Calculated properties

With PBEsol, we obtain for Cs2SCl2Br4 (#139) a C33 of 19.85 GPa, a C44 of 8.11 GPa, a Hill-averaged Poisson ratio of 0.261, a longitudinal wave velocity of the polycrystalline aggregate of 2.276 km/s, a S-wave velocity of the polycrystalline material of 1.294 km/s and a Debye temperature from elastic constants of 135.3 K. With AM05, we obtain for argutite (GeO2) (under +5.4% shear between [001] and [100]) a calculated electronic band gap of 0.92 eV. Measurements on unstrained GeO2 (rutile, P42/mnm) find a band gap of 4.6 eV (single crystal, spectroscopic ellipsometry). With SevenNet-0 (machine-learned potential), we obtain for ScAl2N3 (#119) a formation energy from the elements of -1.45 eV atom⁻¹. With HSE06 + SOC, we obtain for p-type carriers in K2PdP2 (#63) a (PF/τ)_max (300 K) of 37 ×10¹⁰ W/(m K² s), a (PF/τ)_max (600 K) of 61 ×10¹⁰ W/(m K² s) and a (PF/τ)_max (900 K) of 73 ×10¹⁰ W/(m K² s). Calculations on holes trapped by the film itself in amorphous TeO2 (mean over sites) with HSE06 (remark: this method failed its lab check; a learned potential made the glass) yield a trap level Et − Ev (+2/+1) of 1.60 eV, a trap depth Ec − Et (+2/+1) of 2.32 eV, a trap level Et − Ev (+1/0) of 0.71 eV, a trap depth Ec − Et (+1/0) of 3.21 eV, a trap level Et − Ev (+2/0) of 1.16 eV and a trap depth Ec − Et (+2/0) of 2.77 eV. With r2SCAN, we obtain for Ti4PdAu (#123) a Pd-site Vzz of -7.34 ×10²¹ V/m², an asymmetry parameter of the electric field gradient at Pd of 0.00, a magnitude of e²qQ/h at the Pd site of 117 MHz and a highest ν_NQR(Pd) of 35.2 MHz. With r2SCAN, we obtain for Mo2AsP3 (#8) an electron occupation of the 3p subshell per phosphorus atom of 3.3 and a mean energy of the filled phosphorus 3p states measured from the Fermi level of -4.54 eV. With r2SCAN, we obtain for Hf2Cu2Al3 (Cmcm) a volume per atom of 16.1 Å³/atom.